compound	space group	case	theory	remark	result	measured
monoclinic Hf2Ti3Si4	P2_1/c, no. 14	-	r²SCAN	-	unscreened Drude plasma frequency ħω_p 3.00 eV; minimum unscreened plasma energy over polarizations 2.66 eV; energy of the lowest plasmon mode 18.63 eV; absorptance averaged over the solar spectrum in the opaque limit 48 %; luminous transmittance of a 10 nm thick film 25 %; bandwidth of hyperbolic dispersion 0.00 eV	-
tetragonal InGaSb2(100) [zincblende (110)]/rhombohedral CaPdF6(01-12) interface	-	-	r²SCAN+rVV10 with HSE06 band edges	-	barrier height for holes going from InGaSb2 to CaPdF6 3.93 eV; barrier height for electrons going from CaPdF6 to InGaSb2 -0.39 eV	-
YCuSnSeS2	Cmcm	-	r²SCAN	-	energy above the convex hull 81 meV/atom; atomization energy per atom 4.43 eV atom⁻¹; ρ 5.11 g/cc; ΔH_f (incl. SOC) -1.136 eV atom⁻¹	-
Cu3Zn(OH)6Cl2	P-3m1	-	r²SCAN + SOC	-	spin contribution to the magnetization 0.18 T	-
Ti3NiGa2	P4/mmm	-	r²SCAN	-	unscreened Drude plasma frequency ħω_p 3.51 eV; minimum unscreened plasma energy over polarizations 2.36 eV; energy of the lowest plasmon mode 15.63 eV; absorptance averaged over the solar spectrum in the opaque limit 45 %; luminous transmittance of a 10 nm thick film 23 %; bandwidth of hyperbolic dispersion 0.00 eV	-
RhRuF6	R-3	-	r²SCAN	-	1D u_rms(Rh) at 298 K 0.074 Å; 1D u_rms(Ru) at 298 K 0.073 Å; 1D u_rms(F) at 298 K 0.102 Å	-
cubic BeSe(110)/cubic Gd2O3(110)	-	-	r²SCAN+rVV10	-	work of separation (WoS) 1.96 J/m^2; shortest nearest-neighbour distance across the interface 1.52 Å; potential step due to the interface dipole 3.06 eV	-
AcAlIO6	P312	-	r²SCAN	-	orbital-resolved DOS at E_F for Al 3p (eV⁻¹ per Al atom) 0.001; orbital-resolved DOS at E_F for Ac 6d (eV⁻¹ per Ac atom) 0.023; orbital-resolved DOS at E_F for Ac 5f (eV⁻¹ per Ac atom) 0.009; orbital-resolved DOS at E_F for I 5p (eV⁻¹ per I atom) 0.001; orbital-resolved DOS at E_F for O 2p (eV⁻¹ per O atom) 0.086	-
trigonal Y2O2Se	P-3m1, no. 164	-	r²SCAN	-	mean Bader charge on yttrium atoms 2.14 e; mean Bader charge on oxygen atoms -1.45 e; mean Bader charge on selenium atoms -1.39 e	-
triclinic C8H10KNO6S	P-1, no. 2	-	r²SCAN+rVV10	-	bulk modulus 19 GPa	-
rhombohedral LiH	R3m, no. 160	-3% biaxial strain parallel to (0001)	r²SCAN	without LO-TO splitting	highest-frequency Γ mode without LO–TO splitting 1208 1/cm	unstrained LiH (Fm-3m): highest zone-centre phonon 592 cm⁻¹ (zone-centre TO phonon)
rhombohedral InSbTe3	R3m, no. 160	electrons	HSE06 + SOC	-	Seebeck coefficient at 900 K and a carrier concentration of 1e+18 cm⁻³ -87 μV K⁻¹; Seebeck coefficient at 900 K and a carrier concentration of 1e+19 cm⁻³ -116 μV K⁻¹; Seebeck coefficient at 900 K and a carrier concentration of 1e+20 cm⁻³ -218 μV K⁻¹; Seebeck coefficient at 900 K and a carrier concentration of 1e+21 cm⁻³ -108 μV K⁻¹	-
Li2BaCoO4	I-42m	-	r²SCAN+U	-	nearest-neighbour bond length d(Co–O) 1.80 Å; nearest-neighbour bond length d(Li–O) 2.08 Å; nearest-neighbour bond length d(Ba–O) 2.61 Å	-
hexagonal GaS(0001)/zircon-type GdVO4(100) interface	-	-	r²SCAN+rVV10 with HSE06 band edges	4f levels left out	barrier height for holes going from GaS to GdVO4 2.26 eV; barrier height for electrons going from GdVO4 to GaS 0.0739 eV	-
monoclinic La3B2	Pm, no. 6	-	r²SCAN	-	total magnetic moment per atom 0.08 Bohr magnetons per atom	-
tetragonal YCuSi	I4_1md, no. 109	-	r²SCAN	-	nearest-neighbour bond length d(Cu–Si) 2.31 Å; nearest-neighbour bond length d(Y–Cu) 3.05 Å	-
orthorhombic TlCrPa2O8	Cmmm, no. 65	-	HSE06	-	computed direct gap E_g^dir 3.06 eV; computed band-gap energy (incl. SOC) 3.03 eV	-
orthorhombic GaTaO4	Pna2_1, no. 33	-	r²SCAN	-	E(VB) − E(VB−1) 0.00 eV	-
monoclinic Rb6Au5Cl	C2/m, no. 12	-	r²SCAN	-	mean atoms-in-molecules (AIM) basin volume for Rb 29.9 Å3; mean atoms-in-molecules (AIM) basin volume for Au 53.6 Å3; mean atoms-in-molecules (AIM) basin volume for Cl 42.3 Å3	-
TlCuAsSe3	P21/m	-	r²SCAN+rVV10	-	Fermi-level DOS including spin-orbit effects 0.40 per eV per atom	-
monoclinic Ba2WO3F4	Cc, no. 9	-	r²SCAN	-	energy above the convex hull 0.0 meV/atom; atomization energy per atom 5.86 eV atom⁻¹; ρ 6.15 g/cc; ΔH_f (incl. SOC) -3.451 eV atom⁻¹	-
C6H8Cl2F3N3	Cmcm	-	r²SCAN+rVV10	-	EFG tensor eigenvalue V_zz for Cl -4.91 ×10²¹ V/m²; η_Q(Cl) 0.16; Cl NQCC (absolute value) 9.69 MHz; highest ν_NQR(Cl) 4.87 MHz	-
orthorhombic Li3P7	P2_12_12_1, no. 19	Vac_P, Wyckoff 4a (0.03, 0.94, 0.57), at the chemical potential limit that most favors the defect	r²SCAN with HSE06 band edges	further charges may be stable	defect formation energy E^f for a mid-gap Fermi level 2.05 eV	-
ZrTa6Sn6	P6/mmm	-	r²SCAN	-	Ta NQCC (absolute value) 2701 MHz; highest ν_NQR(Ta) 538 MHz	-
monoclinic KC2N2I	C2/m, no. 12	neutral Vac_K, 24-atom supercell	HSE06	-	computed widest band gap in the vicinity of the Fermi level 5.674 eV; computed HOMO-LUMO energy gap ΔE_HL 0.000 eV; net spin magnetization integrated over the cell 1 μB; maximum atom-resolved spin moment 0.133 μB	-
orthorhombic KBrO4	Pnma, no. 62	-	r²SCAN	-	elastic constant C11 31.1 GPa; elastic constant C12 19.5 GPa; elastic constant C13 12.0 GPa; elastic constant C22 30.0 GPa; elastic constant C23 10.4 GPa; elastic constant C33 38.4 GPa	-
tetragonal RbKBrI	P4/mmm, no. 123	+1.6% biaxial strain parallel to (110)	GW (G0W0@LDA)	-	computed bandgap energy 6.30 eV	-
orthorhombic SrB2C8	Pnna, no. 52	-	HSE06	-	total magnetic moment per atom 0.00 Bohr magnetons per atom	-
orthorhombic ZrIrCu	Cmcm, no. 63	-	r²SCAN+D3(BJ)-ATM	-	E_form -0.64 eV atom⁻¹	-
Na3BN2	P21/c	-	r²SCAN	-	optical dielectric constant 3.06; ε_0 − ε_∞ 4.18; RI 1.75; optical anisotropy Δn 0.118; sub-bandgap reflectance 0.074; electronic dipole polarizability 7.94 Å³ per formula unit	-
CaSc2Se4	P2/m	-	r²SCAN	-	slope of the CB edge energy vs. temperature at T = 300 K in a fixed cell -0.08 meV/K; zero-point shift ΔE_CBM excluding lattice expansion -43 meV; phonon-induced CBM shift at T = 300 K in a fixed cell -54 meV	-
hexagonal W2N3	P6_322, no. 182	-	r²SCAN	-	average volume per atom 10.8 Å3/atom	-